DFT results

cubic C (100) with a monoclinic As2Te3 (001) overlayer
functional: r2SCAN+rVV10
shortest distance across: 1.82 Å

tin(II) hydrogen phosphate (space group P2_1/c)
functional: r2SCAN+rVV10
vibrational free energy (50 K): 113 meV/atom
vibrational free energy (100 K): 111 meV/atom
vibrational free energy (200 K): 101 meV/atom
vibrational free energy (298 K): 86 meV/atom
vibrational free energy (600 K): 8 meV/atom
vibrational free energy (1000 K): -143 meV/atom

sodium metathioborate (space group R-3c)
functional: DFT (r2SCAN)
calculated band gap: 2.84 eV

Sn2S3Se (space group Imm2)
functional: DFT-LDA
calculated smallest direct gap: 0.637 eV

Ra2SrCaBr8 (space group C2/m), +2% uniaxial strain parallel to [010]
functional: DFT (r2SCAN)
lowest optical phonon at the zone centre (negative if imaginary): -39.58 cm⁻¹
mean electronic relative permittivity: 3.103
long-wavelength refractive index (mean over directions): 1.762

Pd2In2O7 (space group Fd-3m)
functional: DFT (r2SCAN)
nearest neighbours (Pd–O): 1.98 Å
nearest neighbours (In–O): 2.15 Å

V5W2Cr (space group I4/mmm)
functional: DFT (r2SCAN)
resistivity times mean free path along worst axis: 6.18 ×10⁻¹⁶ Ω m²

Ca2Pt4InGa3 (space group P-4m2)
functional: DFT (r2SCAN)
width of hyperbolic range: 0.00 eV
mean interband ε2 from 800 to 2500 nm: 46

V6ZnAl (space group Amm2)
functional: DFT (r2SCAN)
electrons per atom (filled shells, V 3d): 4.0
band centre from the Fermi level (filled shells, V 3d): -1.49 eV
electrons per atom (filled shells, Zn 3d): 9.9
band centre from the Fermi level (filled shells, Zn 3d): -7.00 eV
electrons per atom (filled shells, Al 3p): 2.8
band centre from the Fermi level (filled shells, Al 3p): -2.60 eV

Ba3Nb2MoO9 (space group P-3m1), temp. 600 K
functional: r2SCAN+U
frequency below which heat is carried in 100 nm grains (50%): 109 cm-1
frequency below which heat is carried in 100 nm grains (90%): 320 cm-1

LiLaNi (space group Cmcm)
functional: DFT (r2SCAN)
density: 5.07 g/cm³
energy above competing phases: 19 meV/atom
cohesive energy: 3.54 eV/atom
states at Fermi level: 0.79 per eV per atom

Co2P2O7·2H2O (space group P2_1/c)
functional: r2SCAN+U
shear modulus: 37.9 GPa
Young's modulus: 97.0 GPa
Poisson ratio: 0.28
density: 3.35 g/cm³
hydrostatic bulk modulus: 70.9 GPa
universal anisotropy index: 0.53

NaLiAu2F8 (space group C2/m), +2.4% biaxial strain in the (001) plane
functional: evGW@r2SCAN
calculated smallest direct gap: 8.128 eV

Sc3Bi2Sb (space group Immm)
functional: r2SCAN+rVV10
field gradient Vzz (Bi): -1.59 ×10²¹ V/m²
field gradient's asymmetry (Bi): 0.13
quadrupole coupling size (Bi): 16.3 MHz
highest NQR line (Bi): 2.71 MHz
field gradient Vzz (Sb): 1.46 ×10²¹ V/m²
field gradient's asymmetry (Sb): 0.01

Si7Ge9 (space group P3m1), +2.4% uniaxial strain parallel to [0001]
functional: r2SCAN+SOC
energy relative to the unstrained cell: 7.240 meV/atom
uniaxial stress, positive in tension: 4.424 GPa

BaSrAg2PAs (space group Imm2)
functional: PET-OMat-S (machine-learned potential)
volume: 26.2 Å³/atom

Tl2TmYS4 (space group P2/m)
functional: r2SCAN+rVV10
volume: 25.3 Å³/atom

MnFe14Si (space group Cmmm), +0.75% uniaxial strain parallel to [100]
functional: PET-OMat-S (machine-learned potential)
energy relative to the unstrained cell: 0.278 meV/atom
uniaxial stress, positive in tension: 1.040 GPa

C54-titanium disilicide
functional: PBE+D3
lattice constant a: 4.732 Å
lattice constant b: 8.126 Å
lattice constant c: 8.467 Å
experimental value: a = 4.8, b = 8.268, c = 8.552 Å (diffraction, on the paper's own axes)

TaPdPt (space group Ama2)
functional: DFT (r2SCAN)
field gradient's asymmetry (Ta): 0.01
field gradient Vzz (Pd): -5.04 ×10²¹ V/m²
field gradient's asymmetry (Pd): 0.03

orthorhombic MoO3 (100)/orthorhombic La2TiO5 (001) heterostructure
functional: r2SCAN+rVV10 with HSE06 band edges
valence offset (film less substrate): -2.07 eV
conduction offset (film less substrate): -3.96 eV

A15 niobium-germanium (space group Pm-3n)
functional: LAK
magnetic moment: 0.17 μB/atom

EuPa2O6 (space group P-3m1)
functional: hybrid DFT (HSE06)
calculated least direct gap: 0.26 eV

KIF (space group I4/mmm)
functional: DFT (r2SCAN)
remark: without LO-TO splitting
highest zone-center phonon: 284 cm-1